Calculated properties

With PBEsol, we obtain for chalcopyrite AgGaS2 (I-42d) a low-frequency dielectric constant of 10. When it is measured, the static permittivity is 8.41 (average over crystal directions). With r²SCAN, we obtain for L12 SnPt3 (#221) (+1.8% [110]/[001] shear strain) a mean NN distance of 2.828 angstrom, a smallest first-neighbour distance of platinum of 2.828 angstrom and a longest Pt–X distance (X = first-shell neighbor) of 2.865 angstrom. Calculations on SrAl2O7B2 (#167) (for T = 300 K) with r²SCAN yield an isochoric heat capacity per unit volume of 1.84 MJ/(m³ K). With r²SCAN+rVV10 with HSE06 band edges, we obtain for a Hf atom occupying a Sc lattice site in ZrIn3Sc3Se8 (#166) (optimal growth conditions for forming the defect) a formation energy E_f of the defect with charge +1 for a Fermi level at the top of the valence band of 0.35 eV and a formation energy E_f of the defect with charge 0 for a Fermi level at the top of the valence band of 0.63 eV.